## zinc-blende Si0.5Ge0.5, at 3 gigapascals
r²SCAN results
average linear thermal expansion coefficient at 300 K: 3.399 ×10⁻⁶ K⁻¹
Grüneisen parameter at 300 K: 0.584
heat capacity at 300 K under constant pressure: 21.19 J/(mol K)
entropy at 298.15 K: 24.12 J/(mol K)

## Ru3Rh in Pm-3m, no. 221
r²SCAN results
average linear thermal expansion coefficient at 300 K: 7.952 ×10⁻⁶ K⁻¹
Grüneisen parameter at 300 K: 2.619
heat capacity at 300 K under constant pressure: 98.72 J/(mol K)
entropy at 298.15 K: 125.40 J/(mol K)

## YSi in P21/m, no. 11
PET-OMAD-S (machine-learned potential) results
average linear thermal expansion coefficient at 300 K: 8.990 ×10⁻⁶ K⁻¹
Grüneisen parameter at 300 K: 1.327
heat capacity at 300 K under constant pressure: 45.96 J/(mol K)
entropy at 298.15 K: 55.92 J/(mol K)

## Ag3AuIn8 in Pm-3m, no. 221
PET-OMAD-S (machine-learned potential) results
average linear thermal expansion coefficient at 300 K: 23.89 ×10⁻⁶ K⁻¹
Grüneisen parameter at 300 K: 2.455
heat capacity at 300 K under constant pressure: 309.1 J/(mol K)
entropy at 298.15 K: 575.0 J/(mol K)

## hcp Ca
PET-OMAD-S (machine-learned potential) results
average linear thermal expansion coefficient at 300 K: 20.23 ×10⁻⁶ K⁻¹
Grüneisen parameter at 300 K: 1.091
heat capacity at 300 K under constant pressure: 24.81 J/(mol K)
entropy at 298.15 K: 42.33 J/(mol K)
experiment: Ca (Fm-3m): Grüneisen parameter = 1.2; Ca (fcc, Fm-3m): standard entropy = 41.6 J/(mol K) (298 K); Ca (solid I): heat capacity = 6.3 cal/(mol K) (298 K); Ca (α (A1), Fm-3m): linear thermal expansion coefficient = 22 10⁻⁶/K (273 to 373 K)

## rock-salt BaO in Fm-3m, no. 225
LDA results
average linear thermal expansion coefficient at 300 K: 12.48 ×10⁻⁶ K⁻¹
Grüneisen parameter at 300 K: 1.691
heat capacity at 300 K under constant pressure: 47.70 J/(mol K)
entropy at 298.15 K: 70.60 J/(mol K)
experiment: linear thermal expansion coefficient = 12.8 10⁻⁶/K (NaCl type, mean coefficient on heating, labelled alpha-1000), Grüneisen parameter = 1.56, heat capacity = 47.45 J/(mol K) (298 K), standard entropy = 70.4 J/(mol K) (298 K)

## HfScNi4Si4 in Cmmm, no. 65
PET-OMAD-S (machine-learned potential) results
average linear thermal expansion coefficient at 300 K: 10.71 ×10⁻⁶ K⁻¹
Grüneisen parameter at 300 K: 1.906
heat capacity at 300 K under constant pressure: 221.6 J/(mol K)
entropy at 298.15 K: 253.5 J/(mol K)

## MgAs2 in I4122, no. 98
PET-OMAD-S (machine-learned potential) results
average linear thermal expansion coefficient at 300 K: 10.08 ×10⁻⁶ K⁻¹
Grüneisen parameter at 300 K: 0.678
heat capacity at 300 K under constant pressure: 70.38 J/(mol K)
entropy at 298.15 K: 104.49 J/(mol K)

## PtO in P42/mmc
PBEsol results
average linear thermal expansion coefficient at 300 K: 4.658 ×10⁻⁶ K⁻¹
Grüneisen parameter at 300 K: 1.165
heat capacity at 300 K under constant pressure: 38.46 J/(mol K)
entropy at 298.15 K: 44.32 J/(mol K)

## sulvanite-type Cu3VTe4 in P-43m
PET-OMAD-S (machine-learned potential) results
average linear thermal expansion coefficient at 300 K: 6.974 ×10⁻⁶ K⁻¹
Grüneisen parameter at 300 K: 0.402
heat capacity at 300 K under constant pressure: 190.08 J/(mol K)
entropy at 298.15 K: 312.40 J/(mol K)

## cubic TiAl3
PBEsol results
average linear thermal expansion coefficient at 300 K: 11.62 ×10⁻⁶ K⁻¹
Grüneisen parameter at 300 K: 1.618
heat capacity at 300 K under constant pressure: 90.92 J/(mol K)
entropy at 298.15 K: 91.04 J/(mol K)
experiment: TiAl3 (I4/mmm): linear thermal expansion coefficient = 14 10⁻⁶/K; TiAl3 (γ, I4/mmm): standard entropy = 94.6 J/(mol K) (298 K); TiAl3 (I4/mmm): heat capacity = 98.38 J/(mol K) (298 K)

## MgCN2 in C2/m, no. 12
PBEsol results
remark: doubtful: it relaxed to a cell whose proportions differ from the given one's by over 8%
average linear thermal expansion coefficient at 300 K: 10.89 ×10⁻⁶ K⁻¹
Grüneisen parameter at 300 K: 1.219
heat capacity at 300 K under constant pressure: 65.80 J/(mol K)
entropy at 298.15 K: 57.00 J/(mol K)

## B1 ScP
PET-OMAD-S (machine-learned potential) results
average linear thermal expansion coefficient at 300 K: 11.42 ×10⁻⁶ K⁻¹
Grüneisen parameter at 300 K: 1.674
heat capacity at 300 K under constant pressure: 44.84 J/(mol K)
entropy at 298.15 K: 46.86 J/(mol K)

## perovskite Ti3AlC
PBEsol results
average linear thermal expansion coefficient at 300 K: 6.148 ×10⁻⁶ K⁻¹
Grüneisen parameter at 300 K: 1.244
heat capacity at 300 K under constant pressure: 103.90 J/(mol K)
entropy at 298.15 K: 107.90 J/(mol K)

## rock-salt LaP in Fm-3m
r²SCAN results
average linear thermal expansion coefficient at 300 K: 8.349 ×10⁻⁶ K⁻¹
Grüneisen parameter at 300 K: 1.363
heat capacity at 300 K under constant pressure: 47.66 J/(mol K)
entropy at 298.15 K: 67.32 J/(mol K)
experiment: heat capacity = 44.36 J/(mol K) (single crystal, 300 K, relaxation calorimetry)

## α-AlF3 in R-3c
r²SCAN results
average linear thermal expansion coefficient at 300 K: 17.29 ×10⁻⁶ K⁻¹
α⊥c(300 K): 25.09 ×10⁻⁶ K⁻¹
CTE ∥ c at 300 K: 1.708 ×10⁻⁶ K⁻¹
Grüneisen parameter at 300 K: 0.707
heat capacity at 300 K under constant pressure: 74.08 J/(mol K)
entropy at 298.15 K: 64.24 J/(mol K)
experiment: heat capacity = 75.1 J/(mol K) (298 K), standard entropy = 66.44 J/(mol K) (298 K)

## YScSi2O7 in C2, no. 5
PET-OMAD-S (machine-learned potential) results
average linear thermal expansion coefficient at 300 K: 0.819 ×10⁻⁶ K⁻¹
Grüneisen parameter at 300 K: 0.146
heat capacity at 300 K under constant pressure: 188.6 J/(mol K)
entropy at 298.15 K: 178.0 J/(mol K)

## zincblende MgSe, at 0.5 gigapascals
r²SCAN results
average linear thermal expansion coefficient at 300 K: 4.933 ×10⁻⁶ K⁻¹
Grüneisen parameter at 300 K: 0.531
heat capacity at 300 K under constant pressure: 45.82 J/(mol K)
entropy at 298.15 K: 63.82 J/(mol K)
experiment: MgSe (phase not stated) at ambient pressure: standard entropy = 62.8 J/(mol K) (298 K); MgSe (rock salt, Fm-3m) at ambient pressure: heat capacity = 47.98 J/(mol K) (298 K)

## xenotime-type LuPO4
PBEsol results
average linear thermal expansion coefficient at 300 K: 4.543 ×10⁻⁶ K⁻¹
α⊥c(300 K): 4.167 ×10⁻⁶ K⁻¹
CTE ∥ c at 300 K: 5.295 ×10⁻⁶ K⁻¹
Grüneisen parameter at 300 K: 0.861
heat capacity at 300 K under constant pressure: 100.98 J/(mol K)
entropy at 298.15 K: 99.42 J/(mol K)
experiment: linear thermal expansion coefficient = 6.2 10⁻⁶/K (zircon, 293 to 1273 K, dilatometer), linear thermal expansion coefficient = 6 10⁻⁶/K (in the basal plane, 298 to 1273 K, high-temperature powder XRD), linear thermal expansion coefficient = 7.25 10⁻⁶/K (zircon, along c, 298 to 1273 K, high-temperature XRD), heat capacity = 99.72 J/(mol K) (298.15 K, fit to adiabatic and drop calorimetry), standard entropy = 99.72 J/(mol K) (298.15 K, adiabatic calorimetry)

## monoclinic AlNbO4
PET-OMAD-S (machine-learned potential) results
average linear thermal expansion coefficient at 300 K: 3.641 ×10⁻⁶ K⁻¹
Grüneisen parameter at 300 K: 0.779
heat capacity at 300 K under constant pressure: 106.86 J/(mol K)
entropy at 298.15 K: 92.16 J/(mol K)
experiment: heat capacity = 98.88 J/(mol K) (polycrystal, 273 K, DSC)

## Y3AlC in Pm-3m
PBEsol results
average linear thermal expansion coefficient at 300 K: 7.121 ×10⁻⁶ K⁻¹
Grüneisen parameter at 300 K: 1.079
heat capacity at 300 K under constant pressure: 113.55 J/(mol K)
entropy at 298.15 K: 155.10 J/(mol K)

## MgGeAs2 in I-42d, no. 122
PET-OMAD-S (machine-learned potential) results
average linear thermal expansion coefficient at 300 K: 5.319 ×10⁻⁶ K⁻¹
Grüneisen parameter at 300 K: 0.558
heat capacity at 300 K under constant pressure: 92.64 J/(mol K)
entropy at 298.15 K: 133.96 J/(mol K)

## Pd3MgIn2 in P-3m1
PBEsol results
average linear thermal expansion coefficient at 300 K: 14.91 ×10⁻⁶ K⁻¹
Grüneisen parameter at 300 K: 2.416
heat capacity at 300 K under constant pressure: 150.00 J/(mol K)
entropy at 298.15 K: 240.24 J/(mol K)

## Cu3VS2Te2 in Cmm2, no. 35
r²SCAN results
average linear thermal expansion coefficient at 300 K: 12.32 ×10⁻⁶ K⁻¹
Grüneisen parameter at 300 K: 0.882
heat capacity at 300 K under constant pressure: 185.04 J/(mol K)
entropy at 298.15 K: 262.32 J/(mol K)

## PdCu in R-3m, no. 166
PBEsol results
average linear thermal expansion coefficient at 300 K: 11.85 ×10⁻⁶ K⁻¹
α⊥c(300 K): 11.50 ×10⁻⁶ K⁻¹
CTE ∥ c at 300 K: 12.56 ×10⁻⁶ K⁻¹
Grüneisen parameter at 300 K: 2.170
heat capacity at 300 K under constant pressure: 49.08 J/(mol K)
entropy at 298.15 K: 68.10 J/(mol K)

## Pt4S3O in I-42m, no. 121
PET-OMAD-S (machine-learned potential) results
average linear thermal expansion coefficient at 300 K: 5.202 ×10⁻⁶ K⁻¹
Grüneisen parameter at 300 K: 0.934
heat capacity at 300 K under constant pressure: 170.96 J/(mol K)
entropy at 298.15 K: 223.04 J/(mol K)

## WP in P-6m2, no. 187
PET-OMAD-S (machine-learned potential) results
average linear thermal expansion coefficient at 300 K: 4.851 ×10⁻⁶ K⁻¹
Grüneisen parameter at 300 K: 1.368
heat capacity at 300 K under constant pressure: 42.92 J/(mol K)
entropy at 298.15 K: 48.04 J/(mol K)

## L12 ScAl3
PET-OMAD-S (machine-learned potential) results
average linear thermal expansion coefficient at 300 K: 14.85 ×10⁻⁶ K⁻¹
Grüneisen parameter at 300 K: 1.679
heat capacity at 300 K under constant pressure: 91.28 J/(mol K)
entropy at 298.15 K: 95.68 J/(mol K)
experiment: linear thermal expansion coefficient = 16 10⁻⁶/K (polycrystal, 298 to 1173 K, push-rod dilatometry)

## HfPdGe in Pnma, no. 62
PBEsol results
average linear thermal expansion coefficient at 300 K: 8.978 ×10⁻⁶ K⁻¹
Grüneisen parameter at 300 K: 1.962
heat capacity at 300 K under constant pressure: 72.09 J/(mol K)
entropy at 298.15 K: 103.41 J/(mol K)

## CaPbF4 in P4/mmm
PBEsol results
average linear thermal expansion coefficient at 300 K: 21.34 ×10⁻⁶ K⁻¹
Grüneisen parameter at 300 K: 2.059
heat capacity at 300 K under constant pressure: 142.56 J/(mol K)
entropy at 298.15 K: 178.86 J/(mol K)

## zinc-blende InP
PET-OMAD-S (machine-learned potential) results
average linear thermal expansion coefficient at 300 K: 3.798 ×10⁻⁶ K⁻¹
Grüneisen parameter at 300 K: 0.493
heat capacity at 300 K under constant pressure: 45.28 J/(mol K)
entropy at 298.15 K: 64.36 J/(mol K)
experiment: linear thermal expansion coefficient = 4.56 10⁻⁶/K, Grüneisen parameter = 0.6 (high-temperature value, thermal expansion), heat capacity = 45.2 J/(mol K) (zincblende, 300 K), standard entropy = 59.8 J/(mol K) (298.15 K, evaluated compilation)

## Ti4Ni3PtGe4 in P-43m, no. 215
PET-OMAD-S (machine-learned potential) results
average linear thermal expansion coefficient at 300 K: 8.009 ×10⁻⁶ K⁻¹
Grüneisen parameter at 300 K: 1.443
heat capacity at 300 K under constant pressure: 276.1 J/(mol K)
entropy at 298.15 K: 328.1 J/(mol K)